DFT results

Crystal	Space group	experiment	Theory	Result
LN-type ZnTiO3	-	-	r2SCAN+U	shear modulus 82 GPa; Young's modulus (Y) 217 GPa
CaSi3	I4/mmm	-	r²SCAN	shear modulus 48.8 GPa; Young's modulus (Y) 115 GPa; Poisson coefficient 0.18; ρ 2.78 g cm⁻³; K 60.7 GPa; universal anisotropy index A^U 0.12
Cs3Ca2I2Br5	I4/mmm	-	r²SCAN	shear modulus 8 GPa; Young's modulus (Y) 20 GPa
WFeGe	F-43m	-	r²SCAN	shear modulus 119 GPa; Young's modulus (Y) 305 GPa; Poisson coefficient 0.28; ρ 11.9 g cm⁻³; K 235 GPa; universal anisotropy index A^U 0.00
Cs12KAu4	Im-3	-	r²SCAN	shear modulus 1 GPa; Young's modulus (Y) 4 GPa
Ce2Ir5B2	R-3m	-	r²SCAN	shear modulus 102 GPa; Young's modulus (Y) 266 GPa; Poisson coefficient 0.30; ρ 15.3 g cm⁻³; K 224 GPa; universal anisotropy index A^U 0.50
IrCu3Al6	P3m1	-	r²SCAN	shear modulus 84.8 GPa; Young's modulus (Y) 209 GPa; Poisson coefficient 0.23; ρ 6.06 g cm⁻³; K 130 GPa; universal anisotropy index A^U 0.24
TiMnFe2Ni4Sb4	P-42m	-	r²SCAN	shear modulus 56 GPa; Young's modulus (Y) 147 GPa
InAlSe3	P6_1	-	r2SCAN+rVV10	shear modulus 18.0 GPa; Young's modulus (Y) 45.7 GPa; Poisson coefficient 0.27; ρ 4.74 g cm⁻³; K 33.1 GPa; universal anisotropy index A^U 0.06
Nd2Ni2In	P4/mbm	-	r²SCAN	shear modulus 32.7 GPa; Young's modulus (Y) 85.9 GPa; Poisson coefficient 0.31; ρ 8.04 g cm⁻³; K 76.8 GPa; universal anisotropy index A^U 0.57
Zr2NiSiP	P6_3/mmc	-	r²SCAN	shear modulus 77.7 GPa; Young's modulus (Y) 200 GPa; Poisson coefficient 0.28; ρ 6.01 g cm⁻³; K 151 GPa; universal anisotropy index A^U 0.65
Y6PS5	C2/m	-	r²SCAN	shear modulus 53.1 GPa; Young's modulus (Y) 134 GPa; Poisson coefficient 0.26; ρ 4.68 g cm⁻³; K 94.9 GPa; universal anisotropy index A^U 1.6
Ni4AlAs3	P-6m2	-	r²SCAN	shear modulus 51.1 GPa; Young's modulus (Y) 138 GPa; Poisson coefficient 0.35; ρ 7.25 g cm⁻³; K 149 GPa; universal anisotropy index A^U 0.62
Rb2TiO3	Cmce	-	r²SCAN	shear modulus 16.7 GPa; Young's modulus (Y) 43.1 GPa; Poisson coefficient 0.29; ρ 3.71 g cm⁻³; K 34.4 GPa; universal anisotropy index A^U 0.91
Sr4Ga3Sn	Pmm2	-	r²SCAN	shear modulus 22.5 GPa; Young's modulus (Y) 55.1 GPa; Poisson coefficient 0.23; ρ 4.38 g cm⁻³; K 33.3 GPa
ordered CaHf0.5Ti0.5O3	P2_1/c	-	r²SCAN	shear modulus 105 GPa; Young's modulus (Y) 263 GPa; Poisson coefficient 0.26; ρ 5.61 g cm⁻³; K 180 GPa; universal anisotropy index A^U 0.06
Rh3IrSn4	Pm	-	r²SCAN	shear modulus 51.4 GPa; Young's modulus (Y) 137 GPa; Poisson coefficient 0.33; ρ 10.7 g cm⁻³; K 126 GPa; universal anisotropy index A^U 1.9
2H-CuAlO2	P6_3/mmc	CuAlO2 (R-3m): bulk modulus = 200 GPa (high-pressure X-ray diffraction); CuAlO2 (delafossite, R-3m): density = 5.06 g/cm³	r²SCAN	shear modulus 88.5 GPa; Young's modulus (Y) 229 GPa; Poisson coefficient 0.30; ρ 5.14 g cm⁻³; K 181 GPa; universal anisotropy index A^U 2.5
NiRhF4	P-1	-	r2SCAN+U	shear modulus 40.7 GPa; Young's modulus (Y) 108 GPa; Poisson coefficient 0.33; ρ 5.66 g cm⁻³; K 101 GPa; universal anisotropy index A^U 1.5
NbCuSi	Pnma	-	r²SCAN	shear modulus 105 GPa; Young's modulus (Y) 266 GPa
InGa2Te3	C2/m	-	r2SCAN+rVV10	shear modulus 13 GPa; Young's modulus (Y) 33 GPa
LaY2Ti4N8	I4/mmm	-	r²SCAN	shear modulus 64 GPa; Young's modulus (Y) 169 GPa
Sr4AuZn	P4/mmm	-	r²SCAN	shear modulus 11.9 GPa; Young's modulus (Y) 30.4 GPa; Poisson coefficient 0.27; ρ 4.64 g cm⁻³; K 22.1 GPa; universal anisotropy index A^U 0.18
Y2TaPt4Ga3	P-4m2	-	r²SCAN	shear modulus 31.0 GPa; Young's modulus (Y) 87.1 GPa; Poisson coefficient 0.40; ρ 12 g cm⁻³; K 149 GPa; universal anisotropy index A^U 2.5
RbLaMo2O8	P4/nnc	-	r²SCAN	shear modulus 27.3 GPa; Young's modulus (Y) 68.1 GPa; Poisson coefficient 0.24; ρ 4.59 g cm⁻³; K 43.0 GPa; universal anisotropy index A^U 0.46
Zr6SiAs2	P-62m	-	r²SCAN	shear modulus 75.5 GPa; Young's modulus (Y) 190 GPa; Poisson coefficient 0.26; ρ 6.74 g cm⁻³; K 133 GPa; universal anisotropy index A^U 0.05
MnIrP	Pnma	-	r²SCAN	shear modulus 57.6 GPa; Young's modulus (Y) 155 GPa; Poisson coefficient 0.35; ρ 11.2 g cm⁻³; K 161 GPa; universal anisotropy index A^U 0.49
RbLaO2	R-3m	-	r²SCAN	shear modulus 36.8 GPa; Young's modulus (Y) 94.2 GPa; Poisson coefficient 0.28; ρ 5.38 g cm⁻³; K 69.0 GPa; universal anisotropy index A^U 0.74
MgCoIn	Pmmm	-	r²SCAN	shear modulus 46.8 GPa; Young's modulus (Y) 115 GPa; Poisson coefficient 0.23; ρ 5.73 g cm⁻³; K 69.8 GPa; universal anisotropy index A^U 0.62
TlFe(CO3)(SeO3)	P31c	-	r2SCAN+U+rVV10	shear modulus 23 GPa; Young's modulus (Y) 60 GPa
CdMnTe2	P-4m2	-	r2SCAN+rVV10	shear modulus 13 GPa; Young's modulus (Y) 35 GPa
ScW2C3	P6_3/mmc	-	GGA-PBEsol	shear modulus 197 GPa; Young's modulus (Y) 489 GPa